compound & symmetry & system & method & remark & result & experimental value \\
\hline
SnP4O11 & Cmce & - & DFT (r2SCAN) & - & average net Bader charge per Sn atom 1.68 e; average net Bader charge per P atom 3.86 e; average net Bader charge per O atom -1.56 e & - \\
TaMnRhGa & F-43m & - & DFT (r2SCAN) & - & E_above_hull 89 meV atom⁻¹; cohesive energy per atom 5.26 eV atom⁻¹; calculated density 12.22 g cm⁻³; formation energy per atom including spin-orbit coupling -0.397 eV atom⁻¹ & - \\
InGa6P7 & R3m & -2% (0001) biaxial strain & hybrid DFT (HSE06) & - & relative change in the (0001) interplanar spacing 0.935 % & - \\
Cu2HgO3 & Pmmn & - & hybrid DFT (HSE06) & - & magnitude of the largest Cu magnetic moment within atomic spheres 0.69 μB & - \\
Sr6HfO8 & Fm-3m & - & DFT (r2SCAN) & without LO-TO splitting & top zone-centre optical mode 581 cm^-1 & - \\
germania (GeO2) & Ima2 & -2% strain applied along the [100] axis & DFT (r2SCAN) & - & lowest zone-center optical phonon frequency (negative if imaginary) 72.62 cm^-1; mean clamped-ion dielectric constant 2.289; directionally averaged long-wavelength refractive index 1.513 & unstrained GeO2 (P42/mnm): electronic permittivity 4.1 (in the basal plane); unstrained GeO2 (phase not stated): refractive index 2.016 (at 589 nm, cation coordination 6, mean if anisotropic) \\
K2CuVSe4 & Fddd & - & r2SCAN+rVV10 shifted to the HSE06 gap & - & n (E ∥ a, λ = 589 nm) 3.36; refractive index along the b axis at 589 nm 3.12; refractive index at 589 nm for light polarized along c 2.77 & - \\
ZnMnSn2O6 & R3 & - & r2SCAN+U & - & vibrational Helmholtz free energy at 50 K 63 meV atom⁻¹; vibrational Helmholtz free energy at 100 K 62 meV atom⁻¹; vibrational Helmholtz free energy at 200 K 53 meV atom⁻¹; vibrational Helmholtz free energy at 298 K 36 meV atom⁻¹; vibrational Helmholtz free energy at 600 K -52 meV atom⁻¹; vibrational Helmholtz free energy at 1000 K -225 meV atom⁻¹ & - \\
Al2Se3S2 & Cm & - & mTASK & - & calculated band gap 2.74 eV & - \\
Ag2Cd2In2TeSe5 & P1 & - & PET-OMat-S (machine-learned potential) & - & lowest zone-center optical phonon frequency (negative if imaginary) 26.48 cm^-1 & - \\
Ca2TeSe & R-3m & - & r2SCAN+rVV10 & - & maximum phonon wavenumber 246 cm^-1; ωLO,max at Γ 246 cm^-1; average phonon frequency 139 cm^-1; Debye temp. (from avg. phonon frequency) 267 K; largest gap in the vibrational density of states (VDOS) 7 cm^-1; zero-point energy 25.9 meV atom⁻¹ & - \\
La3CoSiS7 & P63 & - & DFT (r2SCAN) & - & K0 67 GPa & - \\
silver orthotellurate (Ag6TeO6) & R-3 & - & HSE06 with spin–orbit coupling & - & relaxation-time-normalized electrical conductivity of the undoped crystal at 900 K 0.0087 ×10¹⁸ per Ω m s & - \\
SrZnAsH & P4/nmm & - & DFT (r2SCAN) & - & in-plane electron effective mass m*ab 0.17 m0; electron m* (∥ c) 0.90 m0 & - \\
rhombohedral Se & R-3 & at 3 GPa & HSE06+D3 & doubtful: two programs disagree under rev-vdW-DF2 & calculated minimum direct energy gap 2.067 eV & Se (P3221) at ambient pressure: smallest direct gap 1.95 eV (at an unstated temperature) \\
BaAg2Au & R-3m & - & DFT (r2SCAN) & - & DOS at the Fermi level (SOC included) 0.41 per eV per atom & - \\